According to PBEsol, AlNa2KH6 (space group R3) has a density of 1.62 g/cm³.
According to r²SCAN, K2MgF4 (space group I4/mmm) has a density of 2.86 g/cm³ and a formation energy with respect to competing phases of -2 meV per atom. Measurements on it find a density of 2.88 g/cm³ (pycnometry).
According to r²SCAN, MgTaIrPt (space group Cm) has a density of 15.00 g/cm³, a formation energy with respect to competing phases of 208 meV per atom, an atomization energy per atom of 6.19 eV per atom and a total density of states (TDOS) at EF of 0.54 per eV per atom.
At the r²SCAN level, Cs2IrH5 (space group Fmm2) shows a density of 4.20 g/cm³ and an atomization energy per atom of 2.81 eV per atom.
According to LDA, Nb2Sr2O7 (space group Cmc2_1) has a cell volume per atom of 13 Å^3/atom. In the lab, it shows a volume of 13.58 Å³/atom (diffraction).
At the r²SCAN level, ZrS3 (space group P21/m) shows a high-frequency dielectric constant of 6.98.
According to PBE, for the best-conducting or the mean polarisation, Sn2In2Ca (space group Cmmm) (wavelength: 300, thickness: 10) has a lowest plasmon energy (best-conducting or mean polarization) of 11.89 eV.
At the PET-OMAD-S (machine-learned potential) level, PtBe5 (space group F-43m) shows a bulk modulus B of 166 GPa.
At the G0W0 with the Bethe-Salpeter equation (from r²SCAN) level, MgAl2H8 (space group P2) (remark: estimated for the indirect exciton, with the direct one at 5.25 eV) shows a calculated optical energy gap from BSE on top of G0W0 of 4.93 eV.
According to PBE, C15 LaPt2 has a cell volume per atom of 20 Å^3/atom. When LaPt2 (Fd-3m) is measured, the volume is 19.63 Å³/atom (diffraction).
According to r²SCAN, EuSiO3 (space group Pm-3m) has a bulk modulus B of 207 GPa.
According to PBEsol, Sc3LaP4 (space group Pm-3m) has a transverse acoustic velocity vT in polycrystalline form of 3.722 km/s and a θD from the mean sound velocity of 449.2 K.
According to PBEsol, NbTa2CN2 (space group P-6m2) has a calculated band gap Eg of 0.0 eV.
At the PBEsol level, InSr2 (space group I4/mmm) shows a ΔEf of -0.3 eV per atom.
According to PBEsol, TaWCu2 (space group Fm-3m) (remark: without LO-TO splitting) has a highest-frequency Γ mode without LO–TO splitting of 176 cm⁻¹.
According to PBEsol, Hf2Pb (space group I4/mmm) has a transport spin polarisation Pt (negative for minority spin) of 0.0 % and a ħω_p,max − ħω_p,min of 1.80 eV.
At the r²SCAN level, RhFeSi (space group Pnma) shows a ΔEf of -0.5 eV per atom.
At the r²SCAN+rVV10 level, CsBTeS (space group C2/m) (remark: without LO-TO splitting) shows a highest-frequency Γ mode without LO–TO splitting of 890 cm⁻¹.
At the PET-OMAD-S+D3(BJ) (machine-learned potential) level, Be4Te3Se (space group P-43m) shows a cell volume per atom of 20 Å^3/atom.
According to a fit to the RPA's screening (on r²SCAN's bands), Mg2PoI2 (space group R-3m) has a screening parameter of 1.17 Å⁻¹.
At the r²SCAN level, Ni3Hf3Sb4 (space group R3m) (spin-restricted) shows a density of 9.37 g/cm³ and an atomization energy per atom of 4.90 eV per atom.
At the r²SCAN level, Ir3Mn3Ge2B (space group P-62m) shows a ΔEf of -0.4 eV per atom.
According to PBE, Al5W8Ta2 (space group Cmmm) has a ΔEf of -0.1 eV per atom.
At the vdW-DF-cx level, NbBr4F (space group I-4) shows a density of 3.97 g/cm³.